Simulation summary

Zr₂PtNiGe₂ (R3m, No. 160) by MACE-MPA-0 (machine-learned potential) → bulk modulus B 161 GPa
TmNi₂RuBe₂ (Cmmm, No. 65) by r²SCAN → bulk modulus B 160 GPa
Zr2Ge (I4/mcm) by PBEsol → bulk modulus B 131 GPa
Mg₄Ag₂Al (R3̄m, No. 166) by r²SCAN → bulk modulus B 54 GPa
Cs₄Na₂SbP (P6̄m2, No. 187) by PBEsol → bulk modulus B 13 GPa
MnWO4 (P2/c) by PBE+U, under hydrostatic pressure → bulk modulus B 120 GPa; vs lab value: bulk modulus 131 GPa (single crystal, high-pressure single-crystal diffraction of Macavei and Schulz)
CaYGa₂ (Amm2, No. 38) by r²SCAN → bulk modulus B 55 GPa
NbRhAu (I4mm, No. 107) by r²SCAN → bulk modulus B 209 GPa
InSnF₆ (Fm3̄m, No. 225) by r²SCAN → bulk modulus B 87 GPa
Fe₂Pt₃Al (P3̄m1, No. 164) by r²SCAN → bulk modulus B 206 GPa
InGa3AsSb3 (Cm) by PBEsol → bulk modulus B 60 GPa
Mg₄Au₄GaSn₃ (P4̄3m, No. 215) by PBEsol → bulk modulus B 77 GPa
MgAl₂SiN₄ (I4̄2m, No. 121) by r²SCAN → bulk modulus B 202 GPa
Pr4CoSn8 (Pmm2) by r²SCAN → bulk modulus B 59 GPa
La₃CuSnS₇ (P6₃, No. 173) by r²SCAN → bulk modulus B 58 GPa
Sc₃AuAl₂ (P4/mmm, No. 123) by r²SCAN → bulk modulus B 91 GPa